{"compound": "K2Zn(N3)4", "space_group": "I-42m, tetragonal", "method": "r2SCAN", "net magnetic moment [μB/atom]": 0.0}
{"compound": "Ge2TeBr2", "space_group": "R-3m, rhombohedral", "method": "r2SCAN+rVV10", "density [g/cm³]": 5.11, "energy above competing phases [meV/atom]": 59, "cohesive energy [eV/atom]": 3.02}
{"compound": "SnS", "space_group": "Cmc21, orthorhombic", "method": "HSE06", "calculated band gap [eV]": 0.5, "experiment": "SnS (orthorhombic, Pnma): band gap 1.08 eV"}
{"compound": "TiW3N2", "space_group": "Imm2", "method": "r2SCAN", "volume [Å³/atom]": 12}
{"compound": "B2 ScRu", "space_group": "Pm-3m", "system": "-0.5% biaxial strain in the (001) plane", "method": "PBE", "volume [Å³/atom]": 17, "experiment": "unstrained ScRu (Pm-3m): volume 16.43 Å³/atom (diffraction)"}
{"compound": "TiAl3-type InPd3", "method": "PET-OMAD-S (machine-learned potential)", "remark": "without LO-TO splitting", "highest zone-center phonon frequency [cm-1]": 202}
{"compound": "ZnGa2GeN4", "space_group": "P-42m, tetragonal", "method": "HSE06", "formation energy [eV/atom]": -0.4}
{"compound": "CaPd3Ti4O12", "space_group": "Im-3", "method": "r2SCAN", "net magnetic moment [μB/atom]": 0.0}
{"compound": "ZB InP", "method": "RPBE+D3", "volume [Å³/atom]": 26, "experiment": "volume 25.27 Å³/atom (diffraction)"}
{"compound": "LiVTc2O6", "space_group": "R3, rhombohedral", "method": "r2SCAN+U", "volume [Å³/atom]": 10}
{"compound": "PdAgSn2", "space_group": "P-3m1", "method": "PET-OMat-S (machine-learned potential)", "elastic constant C44 [GPa]": 28.72, "Poisson's ratio (Hill average)": 0.404, "longitudinal speed of sound in a polycrystal [km/s]": 3.141, "transverse speed of sound in a polycrystal [km/s]": 1.261, "elastic Debye temperature [K]": 150.4}
{"compound": "Cs2LiGaF6", "space_group": "P-3m1", "method": "r2SCAN", "volume [Å³/atom]": 17, "experiment": "volume 17.20 Å³/atom (diffraction)"}
{"compound": "MgAg", "space_group": "Pm-3m, cubic", "system": "lattice fixed to that of YAg", "method": "LAK", "density of states within about 0.2 eV of the Fermi level [states/eV per atom]": 0.328, "mean Fermi velocity [10⁵ m/s]": 13.46}
{"compound": "NaZr2(PO4)3", "space_group": "R-3c, rhombohedral", "method": "r2SCAN", "electronic permittivity by r2SCAN": 2.84}
{"compound": "LiGa2SbSe2", "space_group": "I-4m2, tetragonal", "method": "HSE06", "calculated band gap [eV]": 0.9}
{"compound": "NaLa", "space_group": "P-3m1", "system": "face: (0 0 1)", "method": "a learned potential, on slabs that it relaxed and DFT didn't", "mean surface energy of the equilibrium shape, from slabs that a learned potential relaxed and DFT didn't [J/m²]": 0.39, "share of the equilibrium shape on its main form of face, from slabs that a learned potential relaxed and DFT didn't [%]": 54, "flatness of the equilibrium shape, from slabs that a learned potential relaxed and DFT didn't": 2.57, "elongation of the equilibrium shape, from slabs that a learned potential relaxed and DFT didn't": 1, "sphericity of the equilibrium shape, from slabs that a learned potential relaxed and DFT didn't": 0.80, "share of the equilibrium shape on {001}, from slabs that a learned potential relaxed and DFT didn't [%]": 54}